Calculated properties

We ran r²SCAN on tetragonal Co1 Ga3 Pt4 Y2 (#115) and found that its V/N is 18.0 A^3/atom.

When holes in CoSb3 (Im-3) is calculated with r²SCAN+SOC (remark: The undoped crystal's own electrons and holes change the coefficient by 10 μV/K or more up to 10¹⁸ per cm³ at 600 K and up to 10¹⁹ at 900 K, and the second set's often at heavier doping and lower temperature too. Those values hang on the gap, and on giving electrons and holes the same relaxation time. HSE06 gives these bands a gap of 0.65 eV), the (PF/τ)_max (300 K) is 16 ×10¹⁰ W/(m K² s), the (PF/τ)_max (600 K) is 29 ×10¹⁰ W/(m K² s) and the (PF/τ)_max (900 K) is 39 ×10¹⁰ W/(m K² s).

We ran r²SCAN on orthorhombic Ga3 La2 Pt1 (#69) and found that its ε_2 at 3 eV excluding the intraband (Drude) term is 8.2 and its ε_2 at 5 eV excluding the intraband (Drude) term is 8.9.

When Ir2ZnB2 (I4/mmm) is calculated with r²SCAN+SOC (remark: The undoped crystal's own electrons and holes change the coefficient by 10 μV/K or more up to 10²¹ per cm³ at 300 K, up to 10²¹ at 600 K and up to 10²¹ at 900 K, and the second set's often at heavier doping and lower temperature too. Those values hang on the overlap, and on giving electrons and holes the same relaxation time. r2SCAN can close a real gap. HSE06 gives these bands no gap), the n_i(300 K) is 4.5e+20 per cm³, the n_i(600 K) is 5.9e+20 per cm³ and the n_i(900 K) is 7.9e+20 per cm³.

When tetragonal Au4 Ti1 (#87) (-1% biaxial strain parallel to (001)) is calculated with PET-MAD-S 1.6 (machine-learned potential), the strain-induced change in total energy is 0.871 meV/atom and the average in-plane stress (σ_xx + σ_yy)/2 (tensile > 0) is -0.783 GPa.

We ran Boltzmann equation in r²SCAN+U on hexagonal Cu6 O5 Rb4 (#190) (temperature: 300) and found that its lattice thermal conductivity along the least conductive direction at 300 K (BTE, r2SCAN+U) is 0.37 W/(m·K), its average frequency-normalised phonon broadening at 300 K at the r2SCAN+U level is 6.5 % and its relative coherence contribution to the lattice thermal conductivity at 300 K (r2SCAN+U) is 47 %.

We ran HSE06 on InSb (Cmcm) and found that its V/N is 28.0 A^3/atom. In experiments on InSb (F-43m), the volume is 34.12 Å³/atom (diffraction).

When monoclinic La4 N2 Sb2 Se1 (#12) is calculated with r²SCAN+rVV10, the heat of formation is -1.63 eV/atom.

When trigonal Cu2 Mg1 Sr1 Zn2 (#164) is calculated with r²SCAN (remark: without LO-TO splitting), the highest optical phonon frequency at Γ is 258 cm^-1.

We ran r²SCAN+rVV10 on monoclinic C14H10ClN3S2 (#4) and found that its band-gap shift per unit pressure is -70.9 meV/GPa, its computed dE_g/d ln V is 0.95 eV, its computed direct band gap deformation potential ∂E_g,dir/∂ln V is 0.91 eV and its hydrostatic bulk modulus is 13.4 GPa.

When the Pd(001)/La2SiO5(100) interface is calculated with r²SCAN+rVV10, the interfacial spacing d is 2.13 angstrom.

We ran r²SCAN on tetragonal As4 Ca2 Ir3 Ni1 (#115) and found that its total DOS at the Fermi energy calculated with SOC is 0.41 per eV per atom.

We ran r²SCAN on tetragonal Ge2 Ir1 Si1 Sr1 (#107) and found that its incompressibility is 98 GPa.

When p-type carriers in sodalite-type Mg4P6N12S is calculated with HSE06+SOC (remark: The holes are so heavy that they may hop rather than move in bands, which the calculation assumes), the thermoelectric power at 900 K and a carrier density of 1e+18 cm⁻³ is 876 μV K⁻¹, the thermoelectric power at 900 K and a carrier density of 1e+19 cm⁻³ is 677 μV K⁻¹, the thermoelectric power at 900 K and a carrier density of 1e+20 cm⁻³ is 479 μV K⁻¹ and the thermoelectric power at 900 K and a carrier density of 1e+21 cm⁻³ is 279 μV K⁻¹.

When interstitial O in Li8PbO6 (R-3) (in the growth that favours it most) is calculated with r²SCAN with HSE06 band edges, the defect formation energy E^f for a mid-gap Fermi level is 2.28 eV.

We ran r²SCAN on monoclinic C5 Zr6 (#12) and found that its elastic constant C11 is 379 GPa, its elastic constant C12 is 88.6 GPa, its elastic constant C13 is 96.7 GPa, its elastic constant C22 is 390 GPa, its elastic constant C23 is 96.3 GPa and its elastic constant C33 is 393 GPa.

We ran r²SCAN+U+rVV10 on Ra2MnBr6 (P21/c) and found that its energy above the ground-state hull is 6 meV/atom, its theoretical density is 5.41 g cm⁻³ and its E_form (SOC) is -2.082 eV/atom.

When 1T-titanium ditelluride (#164) (-1% biaxial strain parallel to (11-20)) is calculated with HSE06+D3(BJ), the V/N is 24.1 A^3/atom. In the lab, unstrained TiTe2 (P-3m1) shows a volume of 26.76 Å³/atom (diffraction).

We ran r²SCAN+rVV10 on a (100)-oriented anti-Th3P4-type Tb4Bi3 surface (Bi-terminated, with 2 Tb beneath) and found that its vacuum work function is 3.73 eV.

When orthorhombic Al4 O7 V1 (#63) is calculated with r²SCAN+U, the antiferromagnetic-to-paramagnetic transition temperature is 1.3 K, the mean-field estimate of the ordering temperature is 4.0 K, the Curie-Weiss temperature θ_CW is -6.5 K, the magnon bandwidth is 0.67 meV and the speed of the fastest magnons is 0.36 km s⁻¹.

We ran r²SCAN shifted to the HSE06 gap on monoclinic F8 Li2 Pb1 Ru1 (#12) and found that its static index of refraction (electronic only) is 1.64, its high-frequency dielectric constant is 2.69, its real refractive index (589 nm) is 1.66, its long-wavelength birefringence is 0.094, its birefringence at 589 nm is 0.103 and its photon energy at which the direct absorption coefficient reaches 1 μm⁻¹ is 2.76 eV.

We ran r²SCAN on monoclinic F1 N2 Na2 (#12) and found that its mean distance between the sodium site and the 8 closest atoms is 2.485 angstrom.

When TiS (P-6m2) is calculated with r²SCAN+SOC (remark: The undoped crystal's own electrons and holes change the coefficient by 10 μV/K or more up to 10²⁰ per cm³ at 300 K, up to 10²¹ at 600 K and up to 10²¹ at 900 K, and the second set's often at heavier doping and lower temperature too. Those values hang on the overlap, and on giving electrons and holes the same relaxation time. r2SCAN can close a real gap. HSE06 gives these bands no gap), the intrinsic σ/τ at 300 K is 35 ×10¹⁸ per Ω m s, the intrinsic σ/τ at 600 K is 39 ×10¹⁸ per Ω m s and the intrinsic σ/τ at 900 K is 45 ×10¹⁸ per Ω m s.

When hexagonal Ge5 Sn1 (#186) is calculated with PBEsol (remark: metallic, and in good metals electrons carry most of the heat; the lattice part leaves out scattering by electrons, so may be too high), the wavenumber of the lowest-lying optical phonon at the Brillouin zone centre (negative if imaginary) is 31.45 cm^-1, the average lattice thermal conductivity at 300 K is 20.18 W/(m·K), the lattice thermal conductivity perpendicular to the c axis at 300 K is 23.43 W/(m·K), the lattice thermal conductivity in the c direction at 300 K is 13.70 W/(m·K) and the isotopically pure lattice thermal conductivity κ_pure at 300 K, averaged over x, y and z is 22.01 W/(m·K).